{"formula": "YTe2", "case": "(100) film, about 11 Å thick, with S for the outermost Te", "xc": "DFT-r2SCAN", "remark": "doubtful", "density of states within about 0.2 eV of the Fermi level [states/eV per atom]": 0.304}
{"formula": "SnCuZr (11-20) surface", "sg": "P6_3mc", "case": "slab thickness = 8.8 Å", "xc": "SOGGA", "density of states within about 0.2 eV of the Fermi level [states/eV per atom]": 0.679}
{"formula": "NbBaS3", "sg": "Pm-3m", "xc": "DFT-PBEsol", "density of states within about 0.2 eV of the Fermi level [states/eV per atom]": 0.279}
{"formula": "Ti2CSi", "sg": "Imm2", "xc": "DFT-HSE06", "remark": "doubtful: the cells may differ in a second way, such as a distortion that only some of them made, so their differences needn't come from the stated change", "density of states within about 0.2 eV of the Fermi level [states/eV per atom]": 0.519, "mean Fermi velocity [10⁵ m/s]": 2.916}
{"formula": "Heusler GaRu2V", "xc": "DFT-r2SCAN", "density of states within about 0.2 eV of the Fermi level [states/eV per atom]": 0.140}
{"formula": "SnNbTi2 (001) surface", "sg": "Cmcm", "case": "slab thickness = 9.4 Å", "xc": "DFT (LDA)", "density of states within about 0.2 eV of the Fermi level [states/eV per atom]": 1.145}
{"formula": "SnIn2Ni4Sb", "sg": "Pm", "xc": "DFT-HSE06", "density of states within about 0.2 eV of the Fermi level [states/eV per atom]": 0.323}
{"formula": "WVB4", "sg": "Pmmm", "case": "under uniaxial strain of -1% in the [100] direction", "xc": "MS-PBEl", "density of states within about 0.2 eV of the Fermi level [states/eV per atom]": 0.413}
{"formula": "Mg3Pd", "sg": "P63/mmc", "case": "(11-20) surface, 6.9 Å film", "xc": "DFT-PBEsol", "density of states within about 0.2 eV of the Fermi level [states/eV per atom]": 0.477}
{"formula": "Ru5Mo3", "sg": "P-6m2", "xc": "DFT-r2SCAN", "density of states within about 0.2 eV of the Fermi level [states/eV per atom]": 0.875}
{"formula": "Al3Pt2Rh", "case": "(110) thin film, thickness ≈ 8 Å", "xc": "DFT-r2SCAN", "density of states within about 0.2 eV of the Fermi level [states/eV per atom]": 0.347}
{"formula": "GaTiBr6", "sg": "R-3", "xc": "DFT-HSE06", "density of states within about 0.2 eV of the Fermi level [states/eV per atom]": 0.221}
{"formula": "Sn2ZnPdSr (100) surface", "sg": "P4/nmm", "case": "slab thickness = 6.8 Å", "xc": "DFT-HSE06", "remark": "doubtful", "density of states within about 0.2 eV of the Fermi level [states/eV per atom]": 0.502}
{"formula": "TiHfC2", "sg": "P4/mmm", "xc": "DFT-r2SCAN", "density of states within about 0.2 eV of the Fermi level [states/eV per atom]": 0.124}
{"formula": "Cr2ScGe2", "sg": "I4/mmm", "case": "biaxial ε∥ = -1.5%, (001) plane", "xc": "HSEsol", "density of states within about 0.2 eV of the Fermi level [states/eV per atom]": 0.248, "largest spin moment on one atom [μB]": 3.432, "energy relative to the unstrained cell [meV/atom]": 4.419, "mean in-plane stress, positive in tension [GPa]": -2.902}
{"formula": "Ga3Ni4Mn", "sg": "R-3m", "xc": "DFT-r2SCAN", "density of states within about 0.2 eV of the Fermi level [states/eV per atom]": 0.474, "spin polarisation near the Fermi level [%]": -25.52, "largest spin moment on one atom [μB]": 3.805}
{"formula": "CoRhFeSi", "sg": "F-43m", "case": "under uniaxial strain of +1% in the [001] direction", "xc": "SCAN+rVV10", "density of states within about 0.2 eV of the Fermi level [states/eV per atom]": 0.651, "mean Fermi velocity [10⁵ m/s]": 3.608, "spin polarisation near the Fermi level [%]": -50.77, "largest spin moment on one atom [μB]": 3.209}
{"formula": "Ga3N2P", "sg": "I-4m2", "xc": "DFT (LDA)", "density of states within about 0.2 eV of the Fermi level [states/eV per atom]": 0.059}
{"formula": "Sc4GeTe3", "sg": "Pm-3m", "xc": "WC", "density of states within about 0.2 eV of the Fermi level [states/eV per atom]": 0.452}
{"formula": "PtNi", "sg": "Amm2", "case": "under uniaxial strain of +1% in the [001] direction", "xc": "DFT-r2SCAN", "density of states within about 0.2 eV of the Fermi level [states/eV per atom]": 1.054, "spin polarisation near the Fermi level [%]": -71.38, "largest spin moment on one atom [μB]": 0.976, "energy relative to the unstrained cell [meV/atom]": 0.451, "uniaxial stress, positive in tension [GPa]": 1.471, "expt.": "unstrained Ni0.5Pt0.5 (alloy, Fm-3m): ordered moment = 0.28 μB (for Ni, magnetic diffuse neutron scattering)"}
{"formula": "Zn5CoZr", "sg": "P4/mmm", "case": "under biaxial strain of -2.4% in the (001) plane, other dimensions fixed", "xc": "DFT-PBEsol", "density of states within about 0.2 eV of the Fermi level [states/eV per atom]": 0.673, "energy relative to the unstrained cell [meV/atom]": 14.06, "mean in-plane stress, positive in tension [GPa]": -6.160}
{"formula": "GaCo2Sc3", "sg": "P4/mmm", "xc": "DFT-r2SCAN", "density of states within about 0.2 eV of the Fermi level [states/eV per atom]": 0.369, "spin polarisation near the Fermi level [%]": 27.24, "largest spin moment on one atom [μB]": 1.340}
{"formula": "Rh5Cr", "sg": "P4/mmm", "case": "under uniaxial strain of +1.2% in the [100] direction", "xc": "DFT (LDA)", "density of states within about 0.2 eV of the Fermi level [states/eV per atom]": 1.179}
{"formula": "NiAs-type SnPt", "xc": "WC", "density of states within about 0.2 eV of the Fermi level [states/eV per atom]": 0.371, "mean Fermi velocity [10⁵ m/s]": 10.12}
{"formula": "YC2", "sg": "C2/m", "xc": "DFT (LDA)", "density of states within about 0.2 eV of the Fermi level [states/eV per atom]": 0.119}
{"formula": "RuLa5Te4 (001) surface", "sg": "I4/m", "case": "slab thickness = 9.6 Å", "xc": "vdW-DF3-opt2", "density of states within about 0.2 eV of the Fermi level [states/eV per atom]": 0.838}
{"formula": "Au4CuZnGa2", "sg": "P4/mmm", "xc": "vdW-DF-cx", "density of states within about 0.2 eV of the Fermi level [states/eV per atom]": 0.295}
{"formula": "HfTiZrN3", "sg": "Imm2", "xc": "DFT-PBEsol", "density of states within about 0.2 eV of the Fermi level [states/eV per atom]": 0.383, "shear modulus (Hill average) [GPa]": 167.9, "Young's modulus (Hill average) [GPa]": 418.6, "Drude plasma energy (mean over directions) [eV]": 7.478, "resistivity times mean free path, ρλ (mean over directions) [10⁻¹⁶ Ω m²]": 7.181, "Poisson's ratio (Hill average)": 0.246}
{"formula": "GeTiSe3", "sg": "R-3", "case": "at 1.5 GPa", "xc": "r2SCAN+D3(BJ)", "density of states within about 0.2 eV of the Fermi level [states/eV per atom]": 0.500, "spin polarisation near the Fermi level [%]": 70.70, "largest spin moment on one atom [μB]": 0.383}
{"formula": "Cu5Ag", "sg": "P4/mmm", "case": "under uniaxial strain of -0.75% in the [110] direction", "xc": "DFT-PBEsol", "density of states within about 0.2 eV of the Fermi level [states/eV per atom]": 0.297}
{"formula": "Y3Sb2Te", "sg": "P-3m1", "xc": "OFR2", "density of states within about 0.2 eV of the Fermi level [states/eV per atom]": 0.318}
{"formula": "B27-titanium monoboride", "case": "biaxial ε∥ = +1.2%, (010) plane", "xc": "rVV10", "density of states within about 0.2 eV of the Fermi level [states/eV per atom]": 0.528, "energy relative to the unstrained cell [meV/atom]": 4.671, "mean in-plane stress, positive in tension [GPa]": 5.699}